CuLiSe (space group P4/nmm, tetragonal); r2SCAN meta-GGA; volume per atom: 16.6 Å³ per atom
Pb4Te3S (space group Pm-3m); DFT (PBE); volume per atom: 33.6 Å³ per atom
hcp La (space group P63/mmc); DFT (PBEsol); volume per atom: 34.5 Å³ per atom [experiment: La (Fm-3m): volume 37.13 Å³/atom (diffraction)]
zinc blende BP, (001) biaxial strain, ε = +1.2%; GFN1-xTB (tight binding); volume per atom: 12.2 Å³ per atom [experiment: unstrained BP (F-43m): volume 11.68 Å³/atom (diffraction)]
skutterudite RhAs$_3$; r2SCAN+rVV10; volume per atom: 19.0 Å³ per atom [experiment: volume 18.86 Å³/atom (diffraction)]
CuAu-ordered In$_{0.5}$Ga$_{0.5}$P, (001) biaxial strain, ε = -2%; GFN1-xTB (tight binding); volume per atom: 23.6 Å³ per atom
LiCa2AuN2 (space group P42/mnm); r2SCAN meta-GGA; volume per atom: 16.1 Å³ per atom
NpLi$_3$N$_3$ (space group Pm$\bar{3}$m, cubic); r2SCAN meta-GGA; volume per atom: 11.5 Å³ per atom
3R-WSe$_2$; vdW-DF2; volume per atom: 23.8 Å³ per atom [experiment: WSe2 (P63/mmc): volume 20.26 Å³/atom (diffraction)]
ordered InTe$_{0.5}$Se$_{0.5}$ (space group R3m, rhombohedral); PET-MAD-S 1.6+D3(BJ) (machine-learned potential); volume per atom: 32.2 Å³ per atom
Zn$_4$Pt$_2$Ir$_3$Mg (space group P4/mmm, tetragonal); r2SCAN meta-GGA; volume per atom: 14.0 Å³ per atom
Al$_3$AgTe$_5$ (space group P1, triclinic); r2SCAN meta-GGA; volume per atom: 31.5 Å³ per atom
rock-salt CaO (space group Fm-3m), at 5 GPa; PBE+D3(BJ); volume per atom: 13.1 Å³ per atom [experiment: CaO (Fm-3m) at ambient pressure: volume 13.97 Å³/atom (293 K, diffraction)]
CsCl-type TiRu; DFT (PBEsol); volume per atom: 14.1 Å³ per atom [experiment: volume 14.42 Å³/atom (diffraction)]
CdTi$_2$ (space group I4/mmm, tetragonal); MACE-MPA-0 (machine-learned potential); volume per atom: 18.3 Å³ per atom [experiment: volume 18.36 Å³/atom (diffraction)]
Mg3ZnO4 (space group I4/mmm); r2SCAN meta-GGA; volume per atom: 9.4 Å³ per atom